With r2SCAN, we obtain for Cr2CoNi (Pmmm) a distance to the convex hull of 142 meV atom⁻¹, an E_coh of 3.96 eV/atom, a density of states at the Fermi level of 1.00 per eV per atom, an unenhanced Sommerfeld coefficient γ of 9.40 mJ/(mol K²) and a volumetric mass density of 8.04 g/cm³. Calculations on Sc2Pd2Al3 (C2/m) with r2SCAN yield a distance to the convex hull of 46 meV atom⁻¹, an E_coh of 4.67 eV/atom, a density of states at the Fermi level of 0.60 per eV per atom, an unenhanced Sommerfeld coefficient γ of 9.94 mJ/(mol K²) and a volumetric mass density of 5.22 g/cm³. With r2SCAN, we obtain for Mn4CoIrSi2 (P-4m2) a distance to the convex hull of 122 meV atom⁻¹, an E_coh of 4.62 eV/atom, a density of states at the Fermi level of 0.56 per eV per atom, an unenhanced Sommerfeld coefficient γ of 10.48 mJ/(mol K²), a volumetric mass density of 9.12 g/cm³ and an energy of formation including the spin-orbit interaction of -0.357 eV/atom. Calculations on Ag5GaTe6 (C2/m) with r²SCAN+rVV10 yield a distance to the convex hull of 67 meV atom⁻¹, an E_coh of 2.90 eV/atom, a density of states at the Fermi level of 0.41 per eV per atom, an unenhanced Sommerfeld coefficient γ of 11.6 mJ/(mol K²), a volumetric mass density of 7.77 g/cm³ and an energy of formation including the spin-orbit interaction of -0.074 eV/atom. With r2SCAN, we obtain for Ag2AuGe (C2/c) a distance to the convex hull of 137 meV atom⁻¹, an E_coh of 3.17 eV/atom, a density of states at the Fermi level of 0.30 per eV per atom, an unenhanced Sommerfeld coefficient γ of 2.84 mJ/(mol K²), a volumetric mass density of 11.25 g/cm³ and an energy of formation including the spin-orbit interaction of 0.085 eV/atom. With r2SCAN, we obtain for Sr3Ag7In2 (R-3m) a distance to the convex hull of 82 meV atom⁻¹, an E_coh of 2.76 eV/atom, a density of states at the Fermi level of 0.52 per eV per atom, an unenhanced Sommerfeld coefficient γ of 14.8 mJ/(mol K²) and a volumetric mass density of 7.28 g/cm³. With r²SCAN+rVV10, we obtain for C20H20F6O4PS12 (P-1) a distance to the convex hull of 219 meV atom⁻¹, an E_coh of 4.48 eV/atom, a density of states at the Fermi level of 0.09 per eV per atom, an unenhanced Sommerfeld coefficient γ of 13.2 mJ/(mol K²) and a volumetric mass density of 1.94 g/cm³. Calculations on Rb3Ag2MnCl9 (P-3m1) with r²SCAN+U+rVV10 yield a distance to the convex hull of 9 meV atom⁻¹, a density of states at the Fermi level of 0.29 per eV per atom, an unenhanced Sommerfeld coefficient γ of 10.2 mJ/(mol K²) and a volumetric mass density of 3.66 g/cm³. With r2SCAN, we obtain for Hf4CoPd (P4/mcc) a distance to the convex hull of 57 meV atom⁻¹, an E_coh of 6.05 eV/atom, a density of states at the Fermi level of 0.93 per eV per atom, an unenhanced Sommerfeld coefficient γ of 13.20 mJ/(mol K²), a volumetric mass density of 13.05 g/cm³ and an energy of formation including the spin-orbit interaction of -0.343 eV/atom. With r2SCAN, we obtain for Ba2RhAg2 (C2/m) a distance to the convex hull of 75 meV atom⁻¹, an E_coh of 3.24 eV/atom, a density of states at the Fermi level of 0.48 per eV per atom, an unenhanced Sommerfeld coefficient γ of 5.65 mJ/(mol K²) and a volumetric mass density of 6.73 g/cm³. Calculations on ZrTa14Nb (Cmmm) with r2SCAN yield a distance to the convex hull of 48 meV atom⁻¹, an E_coh of 7.68 eV/atom, a density of states at the Fermi level of 1.35 per eV per atom, an unenhanced Sommerfeld coefficient γ of 51.0 mJ/(mol K²), a volumetric mass density of 15.43 g/cm³ and an energy of formation including the spin-orbit interaction of 0.038 eV/atom. With r2SCAN, we obtain for AgAuSe2 (P21/c) a distance to the convex hull of 19 meV atom⁻¹, an E_coh of 2.95 eV/atom, a density of states at the Fermi level of 0.23 per eV per atom, an unenhanced Sommerfeld coefficient γ of 2.20 mJ/(mol K²), a volumetric mass density of 8.38 g/cm³ and an energy of formation including the spin-orbit interaction of -0.119 eV/atom. Calculations on AgZnGa2 (Pmna) with r2SCAN yield a distance to the convex hull of 106 meV atom⁻¹, an E_coh of 2.42 eV/atom, a density of states at the Fermi level of 0.30 per eV per atom, an unenhanced Sommerfeld coefficient γ of 2.88 mJ/(mol K²) and a volumetric mass density of 7.59 g/cm³. Calculations on Sr3CaGa2 (Immm) with r2SCAN yield a distance to the convex hull of 110 meV atom⁻¹, an E_coh of 2.44 eV/atom, a density of states at the Fermi level of 0.63 per eV per atom, an unenhanced Sommerfeld coefficient γ of 8.88 mJ/(mol K²) and a volumetric mass density of 3.41 g/cm³. Calculations on CaCrGe3 (P63/mmc) with r2SCAN yield a distance to the convex hull of 10 meV atom⁻¹, an E_coh of 3.77 eV/atom, a density of states at the Fermi level of 0.07 per eV per atom, an unenhanced Sommerfeld coefficient γ of 0.80 mJ/(mol K²) and a volumetric mass density of 5.46 g/cm³. Calculations on NpFeRh2 (P4/mmm) with r2SCAN yield a distance to the convex hull of 32 meV atom⁻¹, an E_coh of 5.42 eV/atom, a density of states at the Fermi level of 1.09 per eV per atom, an unenhanced Sommerfeld coefficient γ of 10.28 mJ/(mol K²), a volumetric mass density of 12.88 g/cm³ and an energy of formation including the spin-orbit interaction of -0.473 eV/atom. Calculations on ZrReSi2 (Pbam) with r2SCAN yield a distance to the convex hull of 46 meV atom⁻¹, an E_coh of 6.31 eV/atom, a density of states at the Fermi level of 0.51 per eV per atom, an unenhanced Sommerfeld coefficient γ of 4.76 mJ/(mol K²), a volumetric mass density of 8.84 g/cm³ and an energy of formation including the spin-orbit interaction of -0.653 eV/atom. Calculations on Y4CI5 (C2/m) with r²SCAN+rVV10 yield a distance to the convex hull of 0.0 meV atom⁻¹, an E_coh of 4.56 eV/atom, a density of states at the Fermi level of 0.44 per eV per atom, an unenhanced Sommerfeld coefficient γ of 10.4 mJ/(mol K²), a volumetric mass density of 5.48 g/cm³ and an energy of formation including the spin-orbit interaction of -1.311 eV/atom. With r2SCAN, we obtain for Ca5Ga2 (Ibam) a distance to the convex hull of 28 meV atom⁻¹, an E_coh of 2.64 eV/atom, a density of states at the Fermi level of 0.22 per eV per atom, an unenhanced Sommerfeld coefficient γ of 3.57 mJ/(mol K²) and a volumetric mass density of 2.68 g/cm³. With r2SCAN, we obtain for MgTiRh2 (Fm-3m) a distance to the convex hull of 10 meV atom⁻¹, an E_coh of 5.15 eV/atom, a density of states at the Fermi level of 0.14 per eV per atom, an unenhanced Sommerfeld coefficient γ of 1.32 mJ/(mol K²) and a volumetric mass density of 7.97 g/cm³. With r2SCAN, we obtain for SrAgAu2Ge (Imm2) a distance to the convex hull of 46 meV atom⁻¹, an E_coh of 3.54 eV/atom, a density of states at the Fermi level of 0.40 per eV per atom, an unenhanced Sommerfeld coefficient γ of 4.70 mJ/(mol K²), a volumetric mass density of 9.89 g/cm³ and an energy of formation including the spin-orbit interaction of -0.463 eV/atom. In the lab, PtCu3 (Pm-3m) shows a formation enthalpy of -43.2 kJ/mol. Calculations on PtCu3 (I4/mmm) with r2SCAN yield a distance to the convex hull of 16 meV atom⁻¹, an E_coh of 4.48 eV/atom, a density of states at the Fermi level of 0.31 per eV per atom, an unenhanced Sommerfeld coefficient γ of 2.88 mJ/(mol K²), a volumetric mass density of 12.78 g/cm³ and an energy of formation including the spin-orbit interaction of -0.131 eV/atom. Calculations on Hf3Mo (Immm) with r2SCAN yield a distance to the convex hull of 47 meV atom⁻¹, an E_coh of 6.19 eV/atom, a density of states at the Fermi level of 0.83 per eV per atom, an unenhanced Sommerfeld coefficient γ of 7.84 mJ/(mol K²), a volumetric mass density of 12.86 g/cm³ and an energy of formation including the spin-orbit interaction of -0.017 eV/atom. With r2SCAN, we obtain for Sr2MgPt4Ge3 (P-4m2) a distance to the convex hull of 39 meV atom⁻¹, an E_coh of 4.84 eV/atom, a density of states at the Fermi level of 0.53 per eV per atom, an unenhanced Sommerfeld coefficient γ of 12.6 mJ/(mol K²), a volumetric mass density of 9.97 g/cm³ and an energy of formation including the spin-orbit interaction of -0.846 eV/atom.